Computed values

According to PBE0, zinc-blende BeTe (single point on the r2SCAN geometry) has a calculated Eg of 3.35 eV. Experiment gives it a band gap of 2.8 eV (zinc blende, 300 K, indirect, optical reflection).
At the DFT (r2SCAN) level, SrWO4 in I41/amd, tetragonal shows a calculated Eg of 5.06 eV.
According to HSE06+D3(BJ), Hf2Zr2Se7Te in Pm, monoclinic has a calculated Eg of 0.42 eV.
According to hybrid DFT (HSE06), Ba4SnTe5 in I4/mmm, tetragonal has a calculated Eg of 1.41 eV.
At the hybrid DFT (HSE06) level, Rh2O3 in Immm, orthorhombic shows a calculated Eg of 0.92 eV. Experiment gives Rh2O3 (I, R-3c) a band gap of 1.4 eV.
According to hybrid DFT (HSE06), α-hexacelsian (BaAl2Si2O8) has a calculated Eg of 6.75 eV.
According to r2SCAN+rVV10, CeNdBr5 in P21/m, monoclinic (remark: 4f levels left out) has a calculated Eg of 0.36 eV.
At the hybrid DFT (HSE06) level, AgAlO2 in I-42d, tetragonal shows a calculated Eg of 2.32 eV. Experiment gives AgAlO2 (Pna21) a band gap of 2.95 eV (powder).
At the DD-RSH-CAM with spin-orbit coupling level, SrAg2SiS4 in I222, orthorhombic shows a calculated Eg of 2.23 eV. When SrAg2SiS4 (tetragonal Ag2BaGeS4 type, I-42m) is measured, the band gap is 2.08 eV (powder, diffuse reflectance).
At the DFT (r2SCAN) level, YBi2Cu2O4Se2 in I4/mmm, tetragonal shows a calculated Eg of 0.00 eV.
At the r2SCAN+rVV10 level, Ca3Te2S in P-3m1 shows a calculated Eg of 1.73 eV.
According to hybrid DFT (HSE06), AgZn2F6 in P42/mnm, tetragonal has a calculated Eg of 2.53 eV.
According to vdW-DF, Li5HF4 in R-3m, rhombohedral has a calculated Eg of 5.83 eV.
According to r2SCAN+rVV10, K2Ca3Cl8 in C2/m, monoclinic has a calculated Eg of 6.04 eV.
According to DFT (PBEsol), Ca4AgAuO6 in Cmcm, orthorhombic (at p = 20 GPa) has a calculated Eg of 1.34 eV.
At the evGW0@PBEsol level, PbSnS2 in P21/c, monoclinic shows a calculated Eg of 1.24 eV. Experiment gives PbSnS2 (Pnma) an optical gap of 1.05 eV.